First-principles data

ordered Mg<sub>0.75</sub>Zn<sub>0.25</sub>O in Pm-3m
functional: harmonic phonons in HSE06 (as a correction to r²SCAN's)
average phonon frequency (HSE06): 365 cm⁻¹
ZPE (HSE06): 67.9 meV/atom
phonon ω<sub>min</sub> over cell-doubling q (HSE06, < 0 if imaginary): 144 cm⁻¹
upper limit of the phonon spectrum calculated with HSE06: 672 cm⁻¹
one-dimensional root-mean-square displacement of zinc at 0 K (HSE06): 0.03885 Å

Bi10O12(SeO4)3 in C2
functional: hybrid DFT (HSE06)
clamped-ion dielectric permittivity ε(∞): 4.50
index of refraction (n): 2.12
birefringence magnitude: 0.102
sub-gap reflectivity R: 0.129
optical polarizability: 73.7 Å³ per formula unit

MnWF<sub>6</sub> (manganese tungsten fluoride) in R-3
functional: r²SCAN+U shifted to the HSE06 gap
theoretical absorption edge offset above E<sub>g</sub>: 0.15 eV
threshold energy for direct absorption of 10 per micrometer: 4.93 eV
absorption coefficient at 589 nm from direct transitions: 0.00 per μm
η<sub>max</sub> of an ideal 0.5 μm thick solar cell (direct transitions only): 1.8 %

ordered Ba<sub>0.5</sub>Sr<sub>0.5</sub>AgZn in P-3m1
functional: DFT (r2SCAN)
density of states at the Fermi level: 0.57 per eV per atom

Tl<sub>3</sub>P<sub>11</sub> (thallium phosphide) in Pbcn
functional: DD-r²SCANH with spin-orbit coupling
theoretical band gap E<sub>g</sub>: 1.3 eV

LiCe<sub>5</sub>S<sub>8</sub> (lithium cerium sulfide) in I-4
functional: DFT (r2SCAN)
electron density-of-states effective mass: 12 m₀
effective density of states for electrons at T = 300 K: 9.8e+20 per cm³
energy separation to the next conduction band of the same spin: 0.00 eV
E<sub>CBM</sub>(opposite spin) − E<sub>CBM</sub>: 0.17 eV
valence-band density-of-states effective mass: 22 m₀
valence-band effective DOS at 300 K: 2.7e+21 per cm³

BaOs<sub>2</sub>As<sub>2</sub> (barium osmium arsenide) in I4/mmm
functional: DFT (r2SCAN)
average volume per atom: 22 A^3/atom

BaSbO2Cl in Cmcm, electrons
functional: r²SCAN with spin–orbit coupling
Seebeck coefficient S at T = 900 K and doping concentration 1e+18 cm⁻³: -682 uV/K
Seebeck coefficient S at T = 900 K and doping concentration 1e+19 cm⁻³: -483 uV/K
Seebeck coefficient S at T = 900 K and doping concentration 1e+20 cm⁻³: -286 uV/K
Seebeck coefficient S at T = 900 K and doping concentration 1e+21 cm⁻³: -100 uV/K

Ti3NbV8 in R3m
functional: DFT (r2SCAN)
Ti 3d partial density of states at the Fermi level per eV per Ti atom: 1.75
Nb 4d partial density of states at the Fermi level per eV per Nb atom: 0.80
V 3d partial density of states at the Fermi level per eV per V atom: 1.47

TlF (thallium fluoride) in Pbcm, (100) facet, terminated by Tl over F
functional: r²SCAN+rVV10
out-of-plane displacement of outer thallium atoms (positive away from the slab centre): 0.02 Å

Hf-Ir-Au compound HfIrAu in I4mm
functional: DFT (r2SCAN)
avg. Bader charge (Hf): 1.87 e
avg. Bader charge (Ir): -1.09 e
avg. Bader charge (Au): -0.78 e

Bi2Se3 in P21/m
functional: r²SCAN+rVV10
remark: without LO-TO splitting
top zone-centre optical mode: 178 cm⁻¹
experiment: Bi2Se3 (rhombohedral alpha, R-3m): highest zone-centre phonon = 172 cm⁻¹ (single crystal, Raman spectroscopy)